rock-salt ZrC (space group Fm-3m), at 4 GPa by DFT (PBE) (remark: without LO-TO splitting) → highest Γ-point phonon frequency 433 cm⁻¹; vs experiment: ZrC (Fm-3m) at ambient pressure: zone-centre TO phonon = 13 THz (zone-centre optical mode, TO and LO not distinguished)
intermetallic Ti2CuGa (space group P4/mmm) by DFT (PBEsol) (remark: without LO-TO splitting) → highest Γ-point phonon frequency 255 cm⁻¹
intermetallic TaNbAl2 (space group Fm-3m), at the lattice parameters of TaNbMo2 by DFT (PBEsol) (remark: without LO-TO splitting) → highest Γ-point phonon frequency 302 cm⁻¹
magnesite (magnesium carbonate) (space group R-3c), (0001) biaxial strain, ε = +1% by DFT (PBEsol) (remark: without LO-TO splitting) → highest Γ-point phonon frequency 1439 cm⁻¹; vs experiment: unstrained MgCO3 (R-3c): highest zone-centre phonon = 1446 cm⁻¹ (single crystal, Raman)
fluorite cadmium fluoride (space group Fm-3m), at 9 GPa by DFT (PBEsol) (remark: without LO-TO splitting) → highest Γ-point phonon frequency 345 cm⁻¹; vs experiment: CdF2 (Fm-3m) at ambient pressure: highest zone-centre phonon = 315 cm⁻¹ (300 K, Raman scattering)
Co2HfSi2 (space group I4/mmm) by DFT (PBEsol) (remark: without LO-TO splitting) → highest Γ-point phonon frequency 535 cm⁻¹
epsilon-zirconium dihydride by DFT (PBEsol) (remark: without LO-TO splitting) → highest Γ-point phonon frequency 1303 cm⁻¹
MgCdGeSe4 (space group I-4) by r2SCAN meta-GGA (remark: without LO-TO splitting) → highest Γ-point phonon frequency 296 cm⁻¹
KBrO3 (space group R3m) by r2SCAN meta-GGA (remark: without LO-TO splitting) → highest Γ-point phonon frequency 801 cm⁻¹
yttrium gallium nitride YGaN2 (space group P3m1) by MACE-MPA-0 (machine-learned potential) (remark: without LO-TO splitting) → highest Γ-point phonon frequency 520 cm⁻¹
chalcopyrite copper gallium telluride by PET-OMAD-S (machine-learned potential) (remark: without LO-TO splitting) → highest Γ-point phonon frequency 202 cm⁻¹
LiAlSi (space group F-43m), +1% biaxial strain in the (110) plane by DFT (PBEsol) (remark: without LO-TO splitting) → highest Γ-point phonon frequency 369 cm⁻¹
LiSm3SiS7 (space group P63) by r2SCAN+rVV10 (remark: without LO-TO splitting) → highest Γ-point phonon frequency 566 cm⁻¹
intermetallic Li2AuIn (space group F-43m) by DFT (PBEsol) (remark: without LO-TO splitting) → highest Γ-point phonon frequency 357 cm⁻¹
lithium copper silicide LiCu2Si (space group Fm-3m) by DFT (PBEsol) (remark: without LO-TO splitting) → highest Γ-point phonon frequency 447 cm⁻¹
intermetallic CoCu2 (space group C2/m) by EAM (force field) (remark: without LO-TO splitting) → highest Γ-point phonon frequency 294 cm⁻¹
IrHg2 (space group P4/mmm) by PET-OMAD-S (machine-learned potential) (remark: without LO-TO splitting) → highest Γ-point phonon frequency 187 cm⁻¹
intermetallic YAg (space group Pm-3m) by DFT (PBEsol) (remark: without LO-TO splitting) → highest Γ-point phonon frequency 124 cm⁻¹
lithium magnesium titanium oxide Li2MgTiO4 (space group I-4m2) by r2SCAN meta-GGA (remark: without LO-TO splitting) → highest Γ-point phonon frequency 574 cm⁻¹
half-Heusler yttrium platinum antimonide, at 0.5 GPa by DFT (PBEsol) (remark: without LO-TO splitting) → highest Γ-point phonon frequency 187 cm⁻¹
delafossite copper gallium oxide (space group R-3m) by DFT (PBEsol) (remark: without LO-TO splitting) → highest Γ-point phonon frequency 705 cm⁻¹; vs experiment: highest zone-centre phonon = 729 cm⁻¹ (rhombohedral delafossite, Raman spectroscopy)
zircon-type lutetium orthovanadate (space group I41/amd), at 6 GPa by PET-OMAD-S (machine-learned potential) (remark: without LO-TO splitting) → highest Γ-point phonon frequency 897 cm⁻¹; vs experiment: LuVO4 (I41/amd) at ambient pressure: highest zone-centre phonon = 899 cm⁻¹ (Raman)
lithium lanthanum tungsten oxide Li3La3W2O12 (space group P1) by r2SCAN meta-GGA (remark: without LO-TO splitting) → highest Γ-point phonon frequency 809 cm⁻¹
lanthanum gold oxide LaAuO3 (space group Pnma) by r2SCAN meta-GGA (remark: without LO-TO splitting) → highest Γ-point phonon frequency 615 cm⁻¹
chalcopyrite silver indium telluride by DFT (PBEsol) (remark: without LO-TO splitting) → highest Γ-point phonon frequency 165 cm⁻¹; vs experiment: highest zone-centre phonon = 168 cm⁻¹ (far-infrared reflectivity)
WGeC2 (space group P-4m2) by MACE-MPA-0 (machine-learned potential) (remark: without LO-TO splitting) → highest Γ-point phonon frequency 578 cm⁻¹
Heusler TiCu2In (space group Fm-3m) by PET-OMAD-S (machine-learned potential) (remark: without LO-TO splitting) → highest Γ-point phonon frequency 214 cm⁻¹
tantalum molybdenum nitride TaMoN2 (space group P-3m1) by PET-OMat-S (machine-learned potential) (remark: without LO-TO splitting) → highest Γ-point phonon frequency 550 cm⁻¹
LiAu5 (space group F-43m) by DFT (PBEsol) (remark: without LO-TO splitting) → highest Γ-point phonon frequency 245 cm⁻¹
L12 TaRh3 by DFT (PBEsol) (remark: without LO-TO splitting) → highest Γ-point phonon frequency 229 cm⁻¹
radium strontium fluoride Ra2SrF6 (space group P-3m1) by HSE06 hybrid DFT (remark: without LO-TO splitting) → highest Γ-point phonon frequency 310 cm⁻¹
magnesium zinc selenide MgZnSe2 (space group R-3m) by DFT (PBEsol) (remark: without LO-TO splitting) → highest Γ-point phonon frequency 269 cm⁻¹